First-principles data

Formula & Symmetry & Method & Remark & Result & measured \\
\hline
GaP, doped with 10^19 cm⁻³ Be, grown at 1000 °C with anion share 0.35 & - & VASP (PBEsol) & - & log10 hole carrier concentration (cm-3) 19.00; base-10 logarithm of the equilibrium solubility in cm⁻³ 20.57; supersaturation expressed as a chemical potential difference -0.784 eV & - \\
LuAsSe & P4/nmm & r2SCAN & - & volumetric mass density 8.63 g/cm^3; ΔE vs. competing phases 25 meV/atom; cohesive energy 4.76 eV atom⁻¹; density of states at the Fermi energy 0.13 per eV per atom & - \\
cubic Cs2NaSbF6 & Fm-3m, #225 & r2SCAN & without LO-TO splitting & highest phonon wavenumber at q = 0 (without LO–TO splitting) 443 cm⁻¹ & - \\
triclinic Li9Fe5O14 & P-1, #2 & r2SCAN+U & - & volumetric mass density 3.98 g/cm^3; ΔE vs. competing phases 23 meV/atom & - \\
cubic Pr2O3 & - & HSE06 & 4f levels left out & theoretical bandgap energy 5.04 eV & Pr2O3 (hexagonal, P-3m1): band gap = 3.8 eV \\
tetragonal ordered Ga0.25Al0.75N & I-42m, #121 & PBE & - & theoretical bandgap energy 3.31 eV & Ga0.25Al0.75N (alloy, wurtzite, P63mc): band gap = 5.25 eV (film, 300 K, deep-UV photoluminescence) \\
trigonal BaBeTiO4 & P3, #143 & r2SCAN & - & volumetric mass density 4.40 g/cm^3; ΔE vs. competing phases 118 meV/atom; cohesive energy 6.29 eV atom⁻¹ & - \\
Sr3Al2O6 & I4/mmm & r2SCAN with independent particles and HSE06's gap, where absorption reaches 1 per μm & by direct transitions alone, 0.98 eV above the indirect gap & threshold energy hν for an absorption coefficient of 1 per micron 4.62 eV & - \\
Mo & Fm-3m & PBEsol & - & mean density of states in a window of roughly ±0.2 eV centred on E_F 1.244 states/eV per atom; Fermi velocity averaged over the Fermi surface 5.555 10⁵ m/s & - \\
cubic NaLi2Bi & Fm-3m, #225 & PBEsol & - & harmonic average of the effective mass of holes over crystal directions 0.109 mₑ & - \\
BaW2P2 & Amm2 & PBE & - & magnetic moment per atom 0.00 μB per atom & - \\
tetragonal ScIrSi3 & I4mm, #107 & PBE & - & E_f -0.63 eV atom⁻¹ & - \\
orthorhombic GaAl2Sb2As & Imm2, #44 & r2SCAN & - & theoretical bandgap energy 0.84 eV & - \\
monoclinic LiCaBiSe3 & Cm, #8 & r2SCAN+rVV10 & - & volume 24.8 A^3/atom & - \\
LiCuAl2Se4 & I-4 & r2SCANh & - & theoretical minimum direct band gap 2.98 eV; volumetric mass density 4.12 g/cm^3; ΔE vs. competing phases 5 meV/atom & - \\
SiGeO4 of TON topology incorporating 0 CF2 bridging units & - & r2SCAN-D4 & - & density (calc.) 2.66 g/cm^3 & - \\